Values from experiment

Measurements on TmInAu2 (Fm-3m, 16 atoms per cell) yield a unit cell volume of 322.3 Å³.

By experiment, one obtains for LaTe2 (Cu2Sb type, P4/nmm, Z = 2) a unit cell volume of 185.4 Å³.

Measurements on InPd (CsCl type, Pm-3m, 2 atoms per cell) yield a unit cell volume of 34.2 Å³.

Measurements on UAl8Mn4 (ThMn12 type, I4/mmm, Z = 2, X-ray diffraction) yield a unit cell volume of 399.7 Å³.

Measurements on La2C3 (Pu2C3 type, I-43d, 40 atoms per cell) yield a unit cell volume of 686.1 Å³.

Measurements on Mg2Ge (CaF2 type, Fm-3m, Z = 4) yield a unit cell volume of 260.4 Å³.

By experiment, one obtains for Na3IrN6O12 (R-3m, hexagonal axes, 66 atoms per cell, diffraction) a unit cell volume of 814.2 Å³.

Measurements on ZrSnIr (P-62m, Z = 3, diffraction) yield a unit cell volume of 169.9 Å³.